Q: What does DFT-r2SCAN give for Nb3AlN [Cmcm]?
A: The interband ε2 (0.5 eV) is 53, the interband ε2 (0.75 eV) is 40, the interband ε2 (1 eV) is 33, the interband ε2 (1.25 eV) is 30, the interband ε2 (1.5 eV) is 30 and the interband ε2 (2 eV) is 25.

Q: What does r2SCAN+rVV10 give for CoPt(100)/ZnSb(100) (remark: this method failed a lab check: work of separation)?
A: The work of separation is 2.82 J/m².

Q: What does PET-OMAD-S (machine-learned potential) give for Ta2O5 [Cmmm] (P = 6 GPa)?
A: The volume is 13.4 Å³/atom.
As measured, Ta2O5 (Pmmm) at ambient pressure has a volume of 12.73 Å³/atom (diffraction).

Task: estimate the r2SCAN+U+rVV10 result for NaTl2VBr6 [R-3].
Answer: mean electron mass 3.90 m_e

Q: What does DFT-r2SCAN give for Sr5In9 [R-3m]?
A: The interband ε2 (0.5 eV) is 57, the interband ε2 (0.75 eV) is 53, the interband ε2 (1 eV) is 44, the interband ε2 (1.25 eV) is 30, the interband ε2 (1.5 eV) is 26 and the interband ε2 (2 eV) is 23.

Task: estimate the r2SCAN's bands fitted to HSE06's (with spin-orbit coupling) result for MgZn2As2 [P-3m1] (temperature: 600, bands: hse06, carriers: electrons, doping: 19).
Answer: band gap of the bands used, in HSE06 with spin-orbit coupling 0.58 eV

Q: What does DFT-PBEsol give for MgSnP2 [I-42d] (+2.4% uniaxial deformation along [110]) (remark: doubtful)?
A: The static permittivity is 12.2.

Task: estimate the PET-OMat-S (machine-learned potential) result for Ba2Au3In4Ga [P-4m2] ((100) biaxial strain, ε = -0.5%).
Answer: volume 27.1 Å³/atom

Task: estimate the HSE06 + spin-orbit coupling result for p-type transport in LiTlHPO3 [C2].
Answer: Seebeck coefficient at 600 K (doping 1e+18 per cm³) 776 μV/K, Seebeck coefficient at 600 K (doping 1e+19 per cm³) 578 μV/K, Seebeck coefficient at 600 K (doping 1e+20 per cm³) 380 μV/K and Seebeck coefficient at 600 K (doping 1e+21 per cm³) 184 μV/K

Q: What does r2SCAN+rVV10 give for La3Cu3Bi4 [I-43d]?
A: The mean phonon frequency (La) is 103 cm-1, the mean phonon frequency (Cu) is 129 cm-1 and the mean phonon frequency (Bi) is 87 cm-1.

Q: What does r2SCAN+SOC give for ScMo5 [C2/m]?
A: The volume is 16.2 Å³/atom.

Q: What does r2SCAN+rVV10 give for CaMgAsI [R-3m]?
A: The mean electron mass is 0.46 m_e.